| Formula | Space group | System | Theory | Result |
|---|---|---|---|---|
| Ba4Pd2O | I4/mmm | - | r²SCAN | zz component of the O electric-field-gradient tensor in its principal axis system 4.32 ×10²¹ V/m²; oxygen electric field gradient (EFG) asymmetry parameter 0.00; abs(CQ) for O 2.67 MHz; highest O NQR frequency 0.802 MHz |
| Pt2Cu | Pnma | (001) surface | r²SCAN | work function Φ 5.36 eV |
| RhIrCuSi | F-43m | - | r²SCAN | 3p orbital population per Si atom (occupied states) 2.8; DOS-weighted average of E − EF over occupied Si 3p states -5.24 eV |
| TbCoO3 | Pnma | - | r2SCAN+U | wavenumber of the most intense infrared band 529 1/cm; IIR of the strongest band 695 km/mol; infrared intensity sum 3842 km/mol; wavenumber of the highest-lying longitudinal polar phonon 691 1/cm |
| YZrCo4 | F-43m | - | r²SCAN | μ0M 0.48 T; spin polarization at EF -23 % |
| HfRhGe2 | Pbam | - | r²SCAN | absorptive part of the interband relative permittivity at 3 eV 16; absorptive part of the interband relative permittivity at 5 eV 13 |
| SrGaH5 | Pnma | at 300 K | r²SCAN | κL along a 1.5 W/(m·K) |
| NbP2Se8 | P-4n2 | - | r2SCAN+rVV10 | K0 16 GPa |
| Sc8FeCu2 | C2/m | - | MACE-MPA-0 (machine-learned potential) | K0 72 GPa |
| CaLaAl3S7 | P2_1 | - | an estimate of Ce³⁺'s light (PBEsol ΔSCF and a learned potential's force constants) | predicted Stokes shift ΔS of the Ce³⁺ activator 0.21 eV; est. emission FWHM per band (Ce³⁺ doublet, 300 K) 177 meV |
| cubic GaSb(100) with a bcc V(100) overlayer, fit 2 | - | - | r2SCAN+rVV10 | shortest interatomic distance across the interface 2.57 angstrom; interface dipole barrier -0.0863 eV |
| TlAg3Br6Cl2 | C2/m | - | r2SCAN+rVV10 | N(EF) with SOC 0.73 per eV per atom |
| chiolite (Na5Al3F14) | - | (001) surface, top layer a half layer of Na, then F | r²SCAN | E_surf 0.59 J m⁻² |
| Ba3Nb6Si4O26 | P-62m | - | Meep, on r2SCAN with the gap of HSE06 | WGP ER (λ = 193 nm) 26.9 dB; pass-axis transmittance of the wire grid at 193 nm 28 % |
| Ba6Rh2Au | P-31m | - | r²SCAN | theoretical band gap with SOC 0.00 eV |
| ZrFe2SiC | Cmcm | (112) surface | r²SCAN | E_surf 1.91 J m⁻² |